[GAM] trigonal Ag2TiN2 in P-3m1, #164: bulk modulus B = 107 GPa
[r²SCAN+rVV10] monoclinic Y4SnTe4 in C2/m, #12, at 300 K: frequency below which phonons contribute 50% of κL in 100 nm grains = 54 cm^-1, frequency below which phonons contribute 90% of κL in 100 nm grains = 123 cm^-1
[r2SCAN] trigonal Zn5SeS4 in P3m1, #156, at 600 K: frequency below which phonons contribute 50% of κL in 100 nm grains = 61 cm^-1, frequency below which phonons contribute 90% of κL in 100 nm grains = 129 cm^-1
[r²SCAN with spin–orbit coupling] RbY2CuS4 in Cmcm, holes (remark: The undoped crystal's own electrons and holes change the coefficient by 10 μV/K or more up to 10¹⁸ per cm³ at 900 K, and the second set's often at heavier doping and lower temperature too. Those values hang on the gap, and on giving electrons and holes the same relaxation time. r2SCAN usually makes a gap too narrow): S (600 K, doping 1e+18 cm⁻³) = 690 μV K⁻¹, S (600 K, doping 1e+19 cm⁻³) = 493 μV K⁻¹, S (600 K, doping 1e+20 cm⁻³) = 302 μV K⁻¹, S (600 K, doping 1e+21 cm⁻³) = 151 μV K⁻¹
[r²SCAN+rVV10] AmSe2At2 in P-1: net magnetization = 0.0 Bohr magnetons per atom
[r²SCAN+rVV10] rhombohedral CdS in R3m, #160: average volume per atom = 25 A^3/atom; vs measured: CdS (F-43m): volume 24.81 Å³/atom (diffraction)
[r²SCAN+rVV10] rhombohedral SrCaSe2 in R-3m, #166, at 600 K: a-axis phonon thermal conductivity κph = 4.4 W/(m K), lattice thermal conductivity κl in the b direction = 4.4 W/(m K), LTC along the c-axis = 4.5 W/(m K)
[r2SCAN] orthorhombic CsYMgSe3 in Cmcm, #63: density = 4.194 g/cc, average nearest-neighbour interatomic distance = 2.789 angstrom, lattice parameter along the a axis = 4.256 angstrom, unit-cell parameter b = 16.06 angstrom, lattice constant c = 11.19 angstrom, mean interatomic distance between magnesium and its 4 nearest neighbouring atoms = 2.558 angstrom
[r2SCAN] orthorhombic SrAg2GeS4 in I222, #23: energy above the ground-state hull = 0.0 meV/atom, atomization energy per atom = 3.79 eV/atom, density = 4.63 g/cc; vs measured: SrAg2GeS4 (tetragonal, I-42m): density 4.688 g/cm³ (calculated from X-ray cell)
[r2SCAN] monoclinic Cu5Si2S7 in Cc, #9: elastic shear modulus = 35.0 GPa, E = 92.6 GPa, Poisson's ratio ν = 0.32, density = 4.07 g/cc, bulk modulus (K) = 87.1 GPa, universal elastic anisotropy index = 0.30; vs measured: Cu5Si2S7 (monoclinic): density 4.1 g/cm³
[HSE06 with spin–orbit coupling] NaPF6 in Fm-3m, electrons: maximum S²σ/τ at room temperature = 3.3 ×10¹⁰ W/(m K² s), maximum S²σ/τ at 600 K = 9.4 ×10¹⁰ W/(m K² s), maximum S²σ/τ at 900 K = 17 ×10¹⁰ W/(m K² s)
[r2SCAN] tetragonal La3Mg2 in I4/mmm, #139: principal component of the electric field gradient at the magnesium site = -0.02 ×10²¹ V/m²
[HSE06 with spin–orbit coupling] hexagonal KSnSb in P6_3mc, #186: undoped thermopower S at room temperature with relaxation time inversely proportional to the DOS = 641 μV K⁻¹, undoped thermopower S at 600 K with relaxation time inversely proportional to the DOS = 309 μV K⁻¹, undoped thermopower S at 900 K with relaxation time inversely proportional to the DOS = 185 μV K⁻¹
[r²SCAN+U] orthorhombic Cs2TlNpCl6 in Pmmn, #59: magnetic moment on the neptunium atom = 3.68 μB
[r²SCAN+U] orthorhombic MgFeScO4 in Imma, #74: electron effective mass = 6.30 m₀
[r2SCAN] tetragonal Ba2MgIn3Al4 in P-4m2, #115: PDOS(EF) of barium 5d orbitals per eV per atom of Ba = 0.28, PDOS(EF) of indium 5s orbitals per eV per atom of In = 0.022, PDOS(EF) of indium 5p orbitals per eV per atom of In = 0.15, PDOS(EF) of aluminum 3p orbitals per eV per atom of Al = 0.26